Simulation summary

## monolayer SnS on TiN(100)
r²SCAN+rVV10 with HSE06 band edges results
remark: this method failed a lab check: a barrier's change between two contacts, against spectra
n-type barrier height: 0.248 eV
p-type barrier height: 1.89 eV

## GeS2 [P41212]
PBEsol+D3(BJ) results
computed lowest direct band-gap energy E_dir: 2.180 eV

## Ag2NiZn5 [I4/mmm, tetragonal]
r²SCAN results
average Ni Bader charge: -0.32 e
average Ag Bader charge: -0.22 e
average Zn Bader charge: 0.15 e

## 1T-Se2V [P-3m1, trigonal], under 1.5 GPa
rVV10 results
unit-cell edge length a: 3.390 Å
c lattice constant: 6.050 Å
theoretical density: 5.761 g cm⁻³
average nearest-neighbor distance: 2.509 Å
shortest V–neighbor distance in the first coordination shell: 2.509 Å
longest center-to-vertex distance in the V coordination polyhedron: 2.509 Å
lab value: Se2V (1T trigonal, P-3m1) at ambient pressure: a = 3.356, c = 6.104 Å (powder X-ray diffraction)